DFT results

[r2SCAN+DMFT at 600 K with a fixed double counting] AlMo5V6 in Immm: magnetic ions' share of the states at the poorer edge of the gap by DMFT, taken as 0 if there is no gap or a wide band sets it = 0.00 %, electronic heat capacity coefficient by DMFT = 23 mJ/(mol K²)
[PBEsol+DMFT at 600 K with a fixed double counting] MoVTa in Imma: magnetic ions' share of the states at the poorer edge of the gap by DMFT, taken as 0 if there is no gap or a wide band sets it = 0.00 %, electronic heat capacity coefficient by DMFT = 3.66 mJ/(mol K²)
[PBEsol+DMFT at 600 K with a fixed double counting] Ga2CuCo3Ti2 in P4/nmm, double counting: fixed, bands: pbesol, kelvin: 600: magnetic ions' share of the states at the poorer edge of the gap by DMFT, taken as 0 if there is no gap or a wide band sets it = 0.00 %, electronic heat capacity coefficient by DMFT = 24.8 mJ/(mol K²)
[PBEsol+DMFT at 600 K with a fixed double counting] ZrTiCrMn3 in P63mc, double counting: fixed, bands: pbesol, kelvin: 600: magnetic ions' share of the states at the poorer edge of the gap by DMFT, taken as 0 if there is no gap or a wide band sets it = 0.00 %, electronic heat capacity coefficient by DMFT = 52.2 mJ/(mol K²)
[r2SCAN+DMFT at 600 K with a fixed double counting] CoSi in C2/m: magnetic ions' share of the states at the poorer edge of the gap by DMFT, taken as 0 if there is no gap or a wide band sets it = 0.00 %, electronic heat capacity coefficient by DMFT = 2.4 mJ/(mol K²); vs measured: CoSi (P213): Sommerfeld coefficient 1 mJ/(mol K²) (at a low temperature, from the heat capacity, on a single crystal)
[PBEsol+DMFT at 600 K with a fixed double counting] Ti4GaN2 in Cmcm: magnetic ions' share of the states at the poorer edge of the gap by DMFT, taken as 0 if there is no gap or a wide band sets it = 0.00 %, electronic heat capacity coefficient by DMFT = 9.8 mJ/(mol K²)
[PBEsol+DMFT at 600 K with a fixed double counting] HfTi3 in P63/mmc: magnetic ions' share of the states at the poorer edge of the gap by DMFT, taken as 0 if there is no gap or a wide band sets it = 0.00 %, electronic heat capacity coefficient by DMFT = 11.64 mJ/(mol K²)
[r2SCAN+DMFT at 600 K with a fixed double counting] NiZr2Ge2 in C2/m: magnetic ions' share of the states at the poorer edge of the gap by DMFT, taken as 0 if there is no gap or a wide band sets it = 0.00 %, electronic heat capacity coefficient by DMFT = 8.0 mJ/(mol K²)
[PBEsol+DMFT at 600 K with a fixed double counting] Fe10GaB3 in Fm-3m: magnetic ions' share of the states at the poorer edge of the gap by DMFT, taken as 0 if there is no gap or a wide band sets it = 0.00 %, electronic heat capacity coefficient by DMFT = 305 mJ/(mol K²)
[r2SCAN+DMFT at 600 K with a fixed double counting] GaV5C2 in Amm2, double counting: fixed, bands: r2scan, kelvin: 600: magnetic ions' share of the states at the poorer edge of the gap by DMFT, taken as 0 if there is no gap or a wide band sets it = 0.00 %, electronic heat capacity coefficient by DMFT = 19.92 mJ/(mol K²)
[r2SCAN+DMFT at 600 K with a fixed double counting] SnNiV6 in Pm-3, double counting: fixed, bands: r2scan, kelvin: 600: magnetic ions' share of the states at the poorer edge of the gap by DMFT, taken as 0 if there is no gap or a wide band sets it = 0.00 %, electronic heat capacity coefficient by DMFT = 48 mJ/(mol K²)
[PBEsol+DMFT at 600 K with a fixed double counting] ScCoAl in Cmcm, double counting: fixed, bands: pbesol, kelvin: 600: magnetic ions' share of the states at the poorer edge of the gap by DMFT, taken as 0 if there is no gap or a wide band sets it = 0.00 %, electronic heat capacity coefficient by DMFT = 9.81 mJ/(mol K²)
[r2SCAN+DMFT at 600 K with a fixed double counting] CoFe3Y2Ge4 in P-4m2, double counting: fixed, bands: r2scan, kelvin: 600: magnetic ions' share of the states at the poorer edge of the gap by DMFT, taken as 0 if there is no gap or a wide band sets it = 0.00 %, electronic heat capacity coefficient by DMFT = 75 mJ/(mol K²)
[PBEsol+DMFT at 600 K with a fixed double counting] Ti5Te8 in C2/m: magnetic ions' share of the states at the poorer edge of the gap by DMFT, taken as 0 if there is no gap or a wide band sets it = 0.00 %, electronic heat capacity coefficient by DMFT = 41.5 mJ/(mol K²)
[r2SCAN+DMFT at 600 K with a fixed double counting] Be3Mn2Hf in P6/mmm, double counting: fixed, bands: r2scan, kelvin: 600: magnetic ions' share of the states at the poorer edge of the gap by DMFT, taken as 0 if there is no gap or a wide band sets it = 0.00 %, electronic heat capacity coefficient by DMFT = 31.8 mJ/(mol K²)
[PBEsol+DMFT at 600 K with a fixed double counting] Co15La2Li2 in R-3m: magnetic ions' share of the states at the poorer edge of the gap by DMFT, taken as 0 if there is no gap or a wide band sets it = 0.00 %, electronic heat capacity coefficient by DMFT = 331 mJ/(mol K²)